Compound & Space group & Case & lab value & Method & Remark & Result \\
\hline
RhAsTe & P2$_{1}$3 & electrons as charge carriers & - & r2SCAN + SOC & The undoped crystal's own electrons and holes change the coefficient by 10 μV/K or more up to 10¹⁸ per cm³ at 600 K and up to 10²⁰ at 900 K, and the second set's often at heavier doping and lower temperature too. Those values, of which some even have their sign reversed, hang on the gap, and on giving electrons and holes the same relaxation time. r2SCAN usually makes a gap too narrow. HSE06 gives these bands a gap of 0.96 eV & Seebeck coefficient (1e+18 cm⁻³ doping, 900 K) 163 uV/K; Seebeck coefficient (1e+19 cm⁻³ doping, 900 K) -144 uV/K; Seebeck coefficient (1e+20 cm⁻³ doping, 900 K) -389 uV/K; Seebeck coefficient (1e+21 cm⁻³ doping, 900 K) -206 uV/K \\
cubic Rh(100)/cubic CaO(100) interface & - & - & - & r2SCAN+rVV10 & this method failed a lab check: work of separation & interfacial work of separation 1.16 J/m2 \\
antifluorite Mg$_{2}$Ge & Fm$\bar{3}$m & - & bulk modulus 54.6 GPa (single crystal, from measured single-crystal elastic constants) & r2SCAN+rVV10 & - & B$_{0}$ 57 GPa \\
Sr6YMn(BO3)6 & P-1 & (3-10) surface, ending in 2 O over O & - & r2SCAN+U & - & position of filled surface states above the valence band edge 0.62 eV; energy of the lowest unoccupied surface state below the CBM 0.20 eV; mean of the two principal surface stresses (tension positive) 1.1 N/m \\
Sr$_{2}$AuO$_{3}$ (strontium gold oxide) & Immm & - & - & r2SCAN & - & Im ε$_{inter}$ at ħω = 3 eV 0.90; Im ε$_{inter}$ at ħω = 5 eV 5.2 \\
C in place of As at the interface of In0.5Al0.5As on In0.5Ga0.5As(001) & - & 1.44×10¹⁴ per cm² & - & r2SCAN & - & substitutional impurity energy on the arsenic site in the bulk region of In$_{0.5}$Ga$_{0.5}$As, referenced to the principal interface site 0.20 eV; relative energy ΔE (substituting for As in In$_{0.5}$Ga$_{0.5}$As atomic layer 7, main interface site = 0) 0.21 eV; energy difference (As site in the 3rd atomic plane of In$_{0.5}$Ga$_{0.5}$As minus main interface site) 0.25 eV; ΔE vs. main interface site (As site, In$_{0.5}$Ga$_{0.5}$As atomic layer 1) 0.12 eV; E$_{rel}$ (As site, In$_{0.5}$Al$_{0.5}$As atomic layer 2, main interface site = 0) 0.00 eV; substitutional impurity energy on the arsenic site in the bulk region of In$_{0.5}$Al$_{0.5}$As, referenced to the principal interface site 0.06 eV \\
Cu2HgGeSe2Te2 & Fmm2 & - & - & HSE06 & without LO-TO splitting & top zone-centre optical mode 257 cm-1 \\
EuHfS3 & Pnma & - & - & HSE06 & - & calculated min. direct gap 1.22 eV \\
FrNa$_{2}$AsTe$_{4}$ & I$\bar{4}$2m & - & - & PBEsol & doubtful: the gap is so narrow that the bands may be inverted & harmonic mean of the directional hole effective masses 1.001 m0 \\
P63/mmc AuSn(10-10) on I-42d CuInS2(101) & - & - & - & r2SCAN+rVV10 & - & minimum distance across the interface d$_{min}$ 2.51 Å; interfacial dipole energy -0.88 eV \\
Mg$_{2}$AlBiO$_{6}$ (magnesium aluminum bismuth oxide) & R3 & (0001) biaxial strain, ε = +1.6% & - & HSE06 & - & strain perpendicular to the (0001) plane -1.036 % \\
Gd$_{3}$Os intermetallic & Pnma & - & - & r2SCAN & - & heat of formation -0.2 eV/atom \\
2H-ScCuO2 & P63/mmc & - & a = 3.217, c = 11.405 Å (200 K, diffraction) & HSE06 & - & cell parameter a 3.229 Å; lattice constant c 11.40 Å; calculated density 4.531 g cm⁻³; mean NN distance 1.908 Å; smallest first-neighbour distance of copper 1.837 Å; longest Cu–X distance (X = first-shell neighbor) 1.837 Å \\
RbH$_{3}$Te & Pnnm & - & - & r2SCAN & - & average Rb Bader charge 0.82 e; average H Bader charge -0.03 e; average Te Bader charge -0.74 e \\
AgCuF$_{6}$ (silver copper fluoride) & P312 & [11$\bar{2}$0], [1$\bar{1}$00] shear strain component = +3.6% & - & PBEsol & - & softest optical mode frequency at q = 0 (negative if unstable) 131.2 cm-1 \\
Ba4YSbO8 & Cmmm & - & - & LDA & doubtful: it includes the strain energy of another functional's geometry & heat of formation -3.0 eV/atom \\
Er$_{3}$CuSnS$_{7}$ (erbium copper tin sulfide) & P6$_{3}$ & - & - & HSE06 & 4f levels left out & calculated band gap 2.5 eV \\
Y$_{3}$ZnAl$_{3}$Si$_{2}$ (yttrium zinc aluminum silicide) & P$\bar{6}$2m & - & - & r2SCAN & - & silicon 3p occupation number per atom 3.0; band center ε_3p − E$_{F}$ of occupied Si states -2.97 eV \\
Sr$_{3}$Ga$_{2}$N$_{4}$ (strontium gallium nitride) & Pnna & temp. 600 K & - & r2SCAN & - & frequency at 50% cumulative lattice thermal conductivity 53 cm-1; frequency at 90% cumulative lattice thermal conductivity 267 cm-1 \\
ZnSb$_{2}$ (zinc antimonide) & Pbca & - & - & r2SCAN & - & atomic volume 31 Å³/atom \\
In$_{4}$GaP$_{5}$ (indium gallium phosphide) & I$\bar{4}$ & -1.5% [100] uniaxial strain & - & r2SCAN & - & softest optical mode frequency at q = 0 (negative if unstable) 80.14 cm-1 \\
double perovskite Ca$_{2}$InNbO$_{6}$ & - & electrons as charge carriers & - & r2SCAN + SOC & - & largest ratio of power factor to scattering time at 300 K 8.5 ×10¹⁰ W/(m K² s); largest ratio of power factor to scattering time at 600 K 20 ×10¹⁰ W/(m K² s); largest ratio of power factor to scattering time at 900 K 24 ×10¹⁰ W/(m K² s) \\
P63mc MgTe(10-10) on Pca21 HfO2(100) & - & - & - & r2SCAN+rVV10 with HSE06 band edges & - & E$_{v}$(film) - E$_{v}$(substrate) 3.33 eV; E$_{c}$(film) - E$_{c}$(substrate) 0.40 eV \\
Sc$_{3}$Ti$_{3}$In$_{2}$ intermetallic & Pm & - & - & r2SCAN & - & density of states at the Fermi level 0.48 per eV per atom \\
MgIrPtZn intermetallic & F$\bar{4}$3m & - & - & r2SCAN & - & iridium 5d occupation number per atom 8.6; band center ε_5d − E$_{F}$ of occupied Ir states -2.13 eV; platinum 5d occupation number per atom 9.3; band center ε_5d − E$_{F}$ of occupied Pt states -3.31 eV; zinc 3d occupation number per atom 10; band center ε_3d − E$_{F}$ of occupied Zn states -6.89 eV \\
Ni$_{4}$Cu$_{3}$ intermetallic & I4/mmm & (001) biaxial strain, ε = +0.75% & - & PBEsol & - & atomic volume 11 Å³/atom \\
Ti$_{3}$NiPd$_{3}$As$_{4}$ (titanium nickel palladium arsenide) & Pm & - & - & r2SCAN & - & Ti 3d partial density of states at the Fermi level per eV per Ti atom 0.51; Ni 3d partial density of states at the Fermi level per eV per Ni atom 0.23; Pd 4d partial density of states at the Fermi level per eV per Pd atom 0.077; As 4s partial density of states at the Fermi level per eV per As atom 0.004; As 4p partial density of states at the Fermi level per eV per As atom 0.073 \\
Co8RhS8 & Fm-3m & (111) surface, ending in Rh over Co and, on the other side, ending in Co over 4 S & - & r2SCAN & - & mean specific surface energy 1.16 J/m2; average of the principal surface stresses (mean of both faces, tension positive) -1.2 N/m \\
PbGe$_{7}$ (lead germanide) & I$\bar{4}$2m & - & - & r2SCAN+SOC & - & DOS within ~0.2 eV of E$_{F}$ 0.023 states/eV per atom \\
WMoSSe$_{3}$ & P3m1 & - & - & r2SCAN+rVV10 & - & heat of formation -0.8 eV/atom \\
Y2HfP3 & P-3m1 & - & - & LDA (VWN) & - & DOS within ~0.2 eV of E$_{F}$ 0.270 states/eV per atom \\
cubic CrN(100) on hexagonal InN(11$\bar{2}$0) & - & - & - & r2SCAN+rVV10 with HSE06 band edges & - & E$_{v}$(film) - E$_{v}$(substrate) 0.49 eV; E$_{c}$(film) - E$_{c}$(substrate) 1.43 eV \\